Calculated properties

Formula & Space group & System & lab value & Theory & Remark & Result \\
\hline
4H SiC(11-20) on Cmc21 Ge2ON2(110) & - & - & - & r²SCAN+rVV10 & - & work of separation 3.21 J m⁻²; closest atomic contact across the interface 1.80 Å; interface dipole 0.830 eV \\
Mn2TaSi & Fm-3m & - & - & DFT (r2SCAN) & - & N_3d(E$_F$) of Mn in states/(eV·Mn atom) 1.19; N_5d(E$_F$) of Ta in states/(eV·Ta atom) 0.034; N_3p(E$_F$) of Si in states/(eV·Si atom) 0.050 \\
CsOsF$_6$ & R$\bar{3}$m, rhombohedral & uniaxial [1$\bar{1}$00] strain of +1%, laterally clamped & - & hybrid DFT (HSE06) & - & calculated bandgap energy 3.65 eV \\
cubic Sc$_2$O$_3$ & Ia$\bar{3}$, cubic & - & shear modulus = 90.5 GPa (on a polycrystal), Young's modulus = 220 GPa (cubic, 293 K), Poisson's ratio = 0.288 (polycrystal, 99.8% dense, ultrasonic pulse-echo), density = 3.864 g/cm³ (cubic, 298 K), bulk modulus = 189 GPa (powder, equation of state) & DFT (r2SCAN) & - & G-modulus 86.8 GPa; Young's modulus of elasticity 225 GPa; Poisson ratio (ν) 0.29; mass density 3.85 g/cc; K 182 GPa; A$_U$ 0.03 \\
Ca5Al2Sb6 & Pbam & - & - & r²SCAN + SOC & The undoped crystal's own electrons and holes change the coefficient by 10 μV/K or more up to 10¹⁹ per cm³ at 600 K and up to 10²⁰ at 900 K, and the second set's often at heavier doping and lower temperature too. Those values hang on the gap, and on giving electrons and holes the same relaxation time. r2SCAN usually makes a gap too narrow. HSE06 gives these bands a gap of 0.55 eV & undoped Seebeck coefficient at 300 K -50 μV K⁻¹; undoped Seebeck coefficient at 900 K 32 μV K⁻¹ \\
BaSrMnS$_3$ & Pnma, orthorhombic & - & - & r²SCAN+rVV10 & - & root mean square displacement (RMSD) of Mn along the crystallographic a axis at 298 K 0.103 Å; rms displacement of Mn along the b axis at 298 K 0.095 Å; u$_{rms}$,∥c(Mn, 298 K) 0.102 Å; root mean square displacement (RMSD) of S along the crystallographic a axis at 298 K 0.106 Å; rms displacement of S along the b axis at 298 K 0.096 Å; u$_{rms}$,∥c(S, 298 K) 0.100 Å \\
Li$_2$ZrO$_3$ & Cmcm, orthorhombic & - & Li2ZrO3 (C2/c): formation enthalpy = -1760.2 kJ/mol (298.15 K) & DFT (r2SCAN) & - & formation energy -2.93 eV/atom \\
MnCoAl2 & I4/mmm & (111) surface & - & DFT (r2SCAN) & - & work function Φ 4.25 eV \\
CTiV & P$\bar{3}$m1, trigonal & 4/4 superlattice & - & DFT (r2SCAN) & - & formation energy -0.64 eV/atom \\
Ba$_2$Ag$_4$AuGa$_3$ & P$\bar{4}$m2, tetragonal & - & - & DFT (r2SCAN) & - & mean atomic volume 23.8 Å3/atom \\
NbP$_2$Se$_6$ & P1, triclinic & - & - & r²SCAN+rVV10 and HSE06 & - & max. longitudinal piezo coefficient e 0.20 C/m2; largest longitudinal piezoelectric modulus d 6.1 pC/N; maximum shear piezoelectric response d$_{shear}$ 11.3 pC/N; absolute value of the hydrostatic piezoelectric modulus d$_h$ 2.7 pC/N; longitudinal piezoelectric g constant maximised over direction 48.1 mV m/N; max. thickness-mode k² 0.5 % \\
Sc$_3$IrSe$_3$ & Pm$\bar{3}$m, cubic & - & - & DFT (r2SCAN) & - & G-modulus 47 GPa; Young's modulus of elasticity 120 GPa \\
AgZn2AlTe4 & I-42m & - & - & r²SCAN+rVV10 & - & highest lattice vibrational frequency 330 cm^-1; highest long-wavelength LO phonon frequency ω$_{LO}$ 330 cm^-1; arithmetic mean of the phonon frequencies 137 cm^-1; Debye temperature from the mean phonon frequency 262 K; max. phononic bandgap width 114 cm^-1; phonon zero-point energy E$_{ZP}$ 25.4 meV per atom \\
Ag2P3O9 & P63/mcm & - & - & DFT (r2SCAN) & - & Curie temperature 129 K; T$_{MF}$ 218 K; Curie–Weiss θ 218 K; magnon bandwidth 482 meV \\
cubic CaF$_2$ & - & (Na$_{\mathrm{Ca}}$ + Y$_{\mathrm{Ca}}$) complex & - & hybrid DFT (HSE06) & - & metastable (0/-) charge transition level above the VBM 9.37 eV; metastable (0/-) charge transition level below the CBM 0.08 eV \\
Cs$_3$K$_2$AgBi$_2$ & R$\bar{3}$m, rhombohedral & - & - & r²SCAN+rVV10 & - & energy above the convex hull 0.0 meV per atom; cohesive energy per atom 2.06 eV/atom; mass density 4.93 g/cc; ΔH$_f$ (incl. SOC) -0.493 eV/atom \\
orthorhombic PtSi & Pnma, orthorhombic & - & a = 5.93 Å (oP8, on the paper's own axes), density = 12.4 g/cm³ (300 K) & DFT (r2SCAN) & - & lattice parameter along the a axis 5.618 Å; b-axis length 3.612 Å; unit cell dimension c 5.943 Å; mass density 12.29 g/cc; mean nearest-neighbour distance 2.416 Å; minimum first-shell distance around Si 2.416 Å \\
Ba$_2$LaBiO$_6$ (100) & C2/m, monoclinic & terminated by O over 2 Ba, from the bulk band edges & - & DFT (r2SCAN) & - & surface electron affinity χ 1.85 eV \\
CuNi$_2$PtO$_5$ & P2/m, monoclinic & - & - & r²SCAN+U & - & mass density 7.84 g/cc; energy above the convex hull of competing phases 60 meV per atom \\
ordered GaP$_{0.2}$As$_{0.8}$ & I$\bar{4}$m2, tetragonal & - & - & DFT (r2SCAN) & - & harmonic average of the effective mass of holes over crystal directions 0.143 m₀ \\
WMoSe4 & P-3m1 & - & - & r²SCAN+rVV10 shifted to the HSE06 gap & - & calculated absorption onset energy minus bandgap 0.47 eV; threshold energy for direct absorption of 10 per micrometer 2.02 eV; linear absorption coefficient (direct transitions, 589 nm) 13 per μm; ideal solar cell efficiency η (thickness L = 0.5 μm, direct absorption) 19.4 % \\
B2 InTe & - & - & - & r²SCAN+rVV10 & - & magnetic moment per atom 0.00 Bohr magnetons per atom \\
Y$_6$NiSn$_2$ & P$\bar{6}$2m, hexagonal & - & - & DFT (r2SCAN) & - & ⟨V$_{Bader}$⟩(Y) 20.6 Å³; ⟨V$_{Bader}$⟩(Ni) 35.9 Å³; ⟨V$_{Bader}$⟩(Sn) 43.5 Å³ \\
TiW$_2$ & P$\bar{3}$m1, trigonal & - & - & DFT (r2SCAN) & - & DOS(E$_F$) 0.77 per eV per atom \\
melt-quenched amorphous Ge–Se–S (26 at.% Ge, 37 at.% Se and 37 at.% S) & - & - & - & hybrid DFT (HSE06) & a learned potential made the glass & calculated bandgap energy with band tails omitted 2.694 eV \\
BaSb$_2$F$_{12}$ & P$\bar{1}$, triclinic & point defect V$_{\mathrm{F}}$[0], Wyckoff position 2i (0.24, 0.4, 0.55), F-rich limit & - & r²SCAN+rVV10 & - & formation energy before relaxation 4.11 eV; total moment difference (final − initial) 1 Bohr magnetons \\
BeHf$_5$N$_3$ & P3m1, trigonal & - & - & DFT (r2SCAN) & - & formation energy -1.30 eV/atom \\
CuCPS & R3m, rhombohedral & R3m-ordered, unlike-pair fraction 55% & - & hybrid DFT (HSE06) & - & calculated bandgap energy 0.72 eV \\
PrPmO$_2$(O$_2$) & Cm, monoclinic & - & - & DFT (r2SCAN) & - & m$_e$* at 13° from the ab-plane normal 2.2 m₀; electron effective mass perpendicular to that direction 0.72 m₀ \\
melt-quenched amorphous SiAlBON (22.7 at.% Si, 10 at.% Al, 4.5 at.% B, 54 at.% O and 8.8 at.% N) & - & - & - & DFT (r2SCAN) & a learned potential made the glass & static relative permittivity 4.962 \\
LaMgIO6 & P-31c & temperature: 300 & - & DFT (r2SCAN) & - & LTC in the direction of easiest heat flow at 300 K from the phonon Boltzmann equation at the r2SCAN level 5.01 W/m·K; Tr(κ$_L$)/3 of the isotopically pure material at 300 K (BTE, r2SCAN functional) 4.95 W/m·K; relative weight of four-phonon processes in the scattering of heat-conducting phonons at 300 K (r2SCAN Boltzmann transport) 3.9 %; phonon MFP at 50% of cumulative κ$_L$ at 300 K from the Boltzmann transport equation with r2SCAN 22.8 nm; κ$_L$ along a at 300 K (BTE, r2SCAN) 5.01 W/m·K; κ$_{ph}$(300 K) parallel to b from the Peierls–Boltzmann equation at the r²SCAN level 5.01 W/m·K \\
La$_4$Si$_2$O$_7$Se$_3$ & I4$_1$/amd, tetragonal & - & - & DFT (r2SCAN) & - & ⟨V$_{Bader}$⟩(La) 19.3 Å³; ⟨V$_{Bader}$⟩(Si) 2.9 Å³; ⟨V$_{Bader}$⟩(O) 14.5 Å³; ⟨V$_{Bader}$⟩(Se) 31.8 Å³ \\